crystal & symmetry & case & observed & functional & remark & result \\
\hline
BiCrO$_3$ & No. 148 & - & BiCrO3 (perovskite, C2/c): density 8.715 g/cm³ (from unit-cell volume) & r²SCAN+U & - & density 6.67 g/cm³; energy above competing phases 38 meV/atom \\
KNiSe & No. 194 & - & - & GGA-PBEsol & the magnetic order is undecided & largest atomic moment 0.26 μB; magnetisation 0.00 T; size of the spin polarisation at Fermi level 0.0 %; lead of parallel spins over the best other order 0.0 meV per magnetic atom \\
S$_2$Ta & No. 12 & - & S2Ta (Fmm2): volume 35.06 Å³/atom (diffraction) & r²SCAN+rVV10 & - & volume 20 Å³/atom \\
NTiZr & No. 74 & - & - & GGA-PBEsol & - & logarithmic mean energy of the phonons that couple 25.2 meV; product of λ and the phonons' mean square energy 323 meV² \\
Al$_2$Cu$_3$ & - & (001) thin film, slab thickness ca. 8 Å, Miller indices {210} referred to the underlying cubic lattice & - & GGA-PBEsol & - & lattice constant a 3.630 Å; lattice constant b 8.127 Å; mean distance to the nearest neighbour 2.466 Å; height between the outermost atoms 7.126 Å \\
NiPtTe$_2$ & No. 166 & - & - & r²SCAN & - & shear modulus 18 GPa; Young's modulus 48 GPa \\
CoCuGe$_2$Mn & No. 51 & - & - & r²SCAN & - & root-mean-square Fermi velocity 3.94 10⁵ m/s \\
AuErIn & No. 189 & - & - & r²SCAN & - & density 11.96 g/cm³; energy above competing phases -58 meV/atom; states at Fermi level 0.27 per eV per atom \\
HfTe$_3$ & No. 63 & - & - & rev-vdW-DF2 & - & magnetic moment 0.0 μB/atom \\
La$_2$LiO$_6$V & No. 148 & - & - & r²SCAN & - & magnetic moment 0.0 μB/atom \\
LaRhRuSi$_2$ & No. 119 & - & - & r²SCAN+rVV10 & - & magnetic moment 0.0 μB/atom \\
LuMg3 & R-3m & - & - & r²SCAN & - & formation energy 0.0 eV/atom \\